DFT results

Q: What does r2SCANh give for wurtzite InN (P63mc) (+3% biaxial strain in the (0001) plane) (remark: doubtful: the step to a band edge, which was taken from another method's bands, may not hold here)?
A: The computed band gap is 0.47 eV.
When unstrained InN (P63mc) is measured, the band gap is 0.7 eV (300 K, direct).

Task: estimate the DD-r2SCANH with spin-orbit coupling result for Ba2TiO4 (dibarium titanate) (I4/mmm).
Answer: computed band gap 4.00 eV

Task: estimate the r2SCAN+rVV10 result for B1 thorium(IV) carbide.
Answer: computed band gap 0.00 eV
As measured, it has a band gap of 0 eV (a metal, no gap).

Q: What does HSE06 give for TlBiS2 (thallium bismuth disulfide) (R-3m) (under 2 GPa)?
A: The computed band gap is 0.45 eV.
As measured, TlBiS2 (R-3m) at ambient pressure has a band gap of 0.4 eV.

Q: What does HSE06 give for Pb2ThSe4 (I-42d)?
A: The computed band gap is 1.98 eV.

Task: estimate the MS2 result for the Ba-Fe-Al compound BaFe2Al9 (P6/mmm) (under biaxial strain of -1.5% in the (0001) plane).
Answer: computed band gap 0.00 eV
In the lab, unstrained BaFe2Al9 (hexagonal BaFe2Al9 type, P6/mmm) shows a band gap of 0 eV (metallic, no gap).

Task: estimate the GW (G0W0 from PBE) result for ZnO (zinc monoxide) (biaxially strained by -2.25% in the (0001) plane, cell otherwise fixed).
Answer: computed band gap 2.13 eV
When unstrained ZnO (wurtzite, P63mc) is measured, the band gap is 3.35 eV (300 K, direct).

Task: estimate the HSE06@PBE result for GaAlSb2 (P-4m2).
Answer: computed band gap 0.96 eV